First-principles data

| compound | space group | system | method | remark | result | experiment |
|---|---|---|---|---|---|---|
| beta-MnO₂ | P4₂/mnm | start: r²SCAN | spin-polarised G0W0 from r2SCAN (with PBE+U's spin-orbit coupling added) | - | splitting between majority- and minority-spin CBMs in r²SCAN-based G0W0 with spin-orbit interaction 0.00 eV; E(lowest empty d) − E_CBM (G₀W₀/r²SCAN + SOC) 0.00 eV | - |
| CuY₃GeS₇ | P6₃ | - | r2SCANh | - | calculated E_gap 2.81 eV | band gap 2.12 eV (hexagonal, approximate value) |
| PtSr₂N | Cmcm | - | rev-vdW-DF2 | the magnetic order is undecided | net spin moment 0.00 μB/atom | - |
| NiMnTa₄ | I422 | no spin | r²SCAN | - | mass density 14.86 g cm⁻³; cohesive energy 6.68 eV/atom; total density of states (TDOS) at E_F 0.97 per eV per atom | - |
| PtGe | P6₃mc | - | PET-OMAD-S (machine-learned potential) | - | average volume per atom 17.0 Å³/atom | PtGe (Pnma): volume 16.14 Å³/atom (diffraction) |
| Pt₂La₅Te | I4/mcm | - | PBE | - | mass density 8.34 g cm⁻³; ΔE vs. competing phases 61 meV atom⁻¹; cohesive energy 5.30 eV/atom; total density of states (TDOS) at E_F 0.98 per eV per atom | - |
| TlBO₃ | R3̄c | - | HSE06 | - | calculated E_gap 2.30 eV | - |
| LaCBr | C2/m | - | r2SCAN+rVV10 | - | E_f -1.32 eV/atom | - |
| AlCsO₂ | Fd3̄m | - | r²SCAN | - | calculated E_gap 5.36 eV | - |
| high-pressure Ama2 LiBH₄ | - | - | PBE | - | mass density 0.70 g cm⁻³; ΔE vs. competing phases 20 meV atom⁻¹; cohesive energy 3.14 eV/atom | LiBH4 (Pnma): density 660 kg/m³, or 0.66 g/cm³ (298 K) |
| AuCuLi₂O₄ | Cmme | - | r²SCAN | - | E_f -1.08 eV/atom | - |
| GaNiLuGe₂ | Cmmm | - | r²SCAN | - | mass density 8.55 g cm⁻³; ΔE vs. competing phases 21 meV atom⁻¹; cohesive energy 4.45 eV/atom; total density of states (TDOS) at E_F 0.36 per eV per atom | - |
| NbSiCl₈ | P1̄ | - | r2SCAN+rVV10 | - | average volume per atom 27.8 Å³/atom | - |
| W₂Cu₂O₆Se | Fd3̄m | - | r²SCAN | - | calculated E_gap 0.13 eV | - |
| CaSO4 | I222 | - | PBE0 | - | net spin moment 0.00 μB/atom | - |
| AlNaB₂O₅ | P2₁ | - | r²SCAN | - | net spin moment 0.00 μB/atom | - |
| TaHfC₂ | P6̄m2 | - | PBEsol | - | average volume per atom 13.6 Å³/atom | - |
| vacancy-ordered double perovskite Cs₂TeBr₆ | - | - | PET-OMat-S (machine-learned potential) | - | average volume per atom 40.8 Å³/atom | volume 35.71 Å³/atom (diffraction) |
| GaIn₂NaF₆ | Fm3̄m | - | HSE06 | - | calculated E_g^dir 4.02 eV | - |
| Fe₃GeO₆ | R3 | - | r2SCAN+rVV10 | - | mass density 5.65 g cm⁻³; ΔE vs. competing phases 50 meV atom⁻¹; cohesive energy 5.29 eV/atom | - |
| VTa₃S₁₀ | Pmm2 | at 1 GPa | PBE | - | DOS within ~0.4 eV of E_F 0.455 states/eV per atom | - |
| NbHfS | P4/nmm | - | r2SCAN+rVV10 | - | calculated E_gap 0.00 eV | - |
| InAu₅ | P6₃22 | - | r²SCAN | - | average volume per atom 18.1 Å³/atom | - |
| Nb₂SrO₆ | Pmm2 | - | HSE06 | - | net spin moment 0.00 μB/atom | - |
| M'-TaYO₄ | P2/c | -1.5% biaxial strain in the (100) plane | HSE06@PBE | - | calculated minimum direct energy gap 6.356 eV | unstrained TaYO4 (C2/c): band gap 5.0 eV (transmittance) |
| In₃P₂As | P3̄m1 | Cd incorporated on the In sublattice (next to 3 As and 3 P), 8.33% Cd | LDA | - | DOS within ~0.4 eV of E_F 0.483 states/eV per atom | - |
| Sn₃Mo₂Sc₃Si | P6₃/mcm | - | a learned potential, quasi-harmonic to first order, on a structure that the potential relaxed and DFT didn't | - | α_c (300 K, MLIP) 10.1 ppm/K | - |
| Ru₂TiTa | P4/mmm | - | PBE | - | E_f -0.53 eV/atom | - |
| Li2ZrN2 | P-3m1 | +1.6% biaxial strain in the (0001) plane, other dimensions held | GW (G0W0 from PBEsol) | - | calculated minimum direct energy gap 3.473 eV | - |
| rutile-type CrO₂ | - | double counting: following, kelvin: 600 | PBEsol+DMFT at 600 K, paramagnetic | - | calculated paramagnetic-phase band gap from dynamical mean-field theory 0.0 eV; largest long-lived local moment along one axis in paramagnetic DMFT 1.9 Bohr magnetons; maximum root-mean-square z component of the instantaneous local moment in DMFT 2.37 Bohr magnetons | - |
| IrLiGe | Pnma | - | r²SCAN | - | calculated E_gap 0.00 eV | - |
| 4H-CdI₂ | P6₃mc | atomically thin sheet, 3 layers | LDA | - | cleaving energy 0.13 J/m2 | - |